Calculations on InTeS (Cmcm) (at 3 GPa) with PET-OMAD-S (machine-learned potential) yield a lowest zone-center optical phonon frequency (negative if imaginary) of 38.27 cm-1.
Calculations on Y2HfN3 (P-3m1) with DFT-r2SCAN yield a reflectivity for light of wavelength 450 nm of 15 %, a reflectivity for light of wavelength 550 nm of 2 %, a reflectivity for light of wavelength 633 nm of 51 % and a reflectivity for light of wavelength 650 nm of 61 %.
With DFT-r2SCAN, we obtain for K2SrCr2O8 (R-3m) an E_hull of 0.0 meV/atom, a cohesive energy of 4.90 eV atom⁻¹ and a mass per unit volume of 3.41 g/cm^3.
With r2SCAN and r2SCAN+rVV10, we obtain for In2GeTe6 (C2/c) a static ε_r of 32.4.
Calculations on V4WRu5 (P4/mmm) with DFT-r2SCAN yield an E_form of -0.21 eV atom⁻¹.
Experimentally, Ag3AuS2 (P4132) has a volume of 19.13 Å³/atom (diffraction). Calculations on Ag3AuS2 (R32) with vdW-DF3-opt2 yield a mean atomic volume of 23.4 Å³ per atom.
Calculations on Ca6SiBi2 (P21/c) with DFT-HSE06 yield a computed bandgap of 0.54 eV.
Calculations on YInS2 (R3m) with r2SCAN and r2SCAN+rVV10 (remark: signs depend on the cell's orientation) yield an ionic contribution to the Pockels coefficient r33 of 13.3 pm/V, an ionic contribution to the Pockels coefficient r22 of -7.86 pm/V, an ionic contribution to the Pockels coefficient r13 of 4.17 pm/V and an ionic contribution to the Pockels coefficient r51 of -1.27 pm/V.